DFT results

formula & space group & case & expt. & functional & remark & result \\
\hline
MgHg2S3 & Cmc21 & - & - & r²SCAN+rVV10 & - & mean on-site interatomic force constant (IFC) for Mg 112 N/m; mean on-site interatomic force constant (IFC) for Hg 70 N/m; mean on-site interatomic force constant (IFC) for S 120 N/m \\
rhombohedral La$_{3}$ScIr$_{8}$ & R3m, #160 & - & - & DFT (r2SCAN) & - & Fermi-level density of states g(E$_{F}$) in the presence of SOC 0.62 per eV per atom; atomization energy per atom with SOC 6.31 eV atom⁻¹ \\
trigonal NiMn$_{2}$O$_{8}$ & P$\bar{3}$, #147 & - & - & r²SCAN+U+rVV10 & - & specific heat at constant volume at 298 K 0.648 J/(g K) \\
bixbyite In2O3 & Ia-3 & C on O's site next to interstitial H & - & DFT (r2SCAN) & the host may rearrange around C_O–H_i(+3) & association energy (energy released on pairing) for C$_\text{O}^{2+}$ + H$_\text{i}^{1+}$ -> (C$_\text{O}$-H$_\text{i}$)$^{3+}$ 0.04 eV \\
monoclinic C$_{12}$H$_{8}$O$_{2}$N$_{4}$ & C2/m, #12 & - & - & hybrid DFT (HSE06) & - & computed bandgap energy 2.0 eV \\
La3Ni7Pd2 & R-3m & - & - & DFT (r2SCAN) & - & plasma frequency ω$_{p}$ 2.27 eV; RMS Fermi velocity 2.06 ×10⁵ m/s; product of resistivity and mean free path 22.1 ×10⁻¹⁶ Ω m²; minimum unscreened plasma frequency 1.90 eV; maximum plasma frequency 2.43 eV; ρ × λ (best axis) 19.5 ×10⁻¹⁶ Ω m² \\
zincblende CdTe & F$\bar{4}$3m, #216 & - & bulk modulus = 42.4 GPa & vdW-DF-cx & - & bulk modulus K 40 GPa \\
tetragonal TbPO$_{4}$ & I4$_{1}$/amd, #141 & Ca-on-Tb substitution (Ca$_\text{Tb}$) & - & r²SCAN with HSE06 band edges & further charges may be stable; 4f levels left out & charge-state transition level (0/1-) referenced to the VBM 1.21 eV; charge-state transition level (0/1-) under the CBM 6.67 eV \\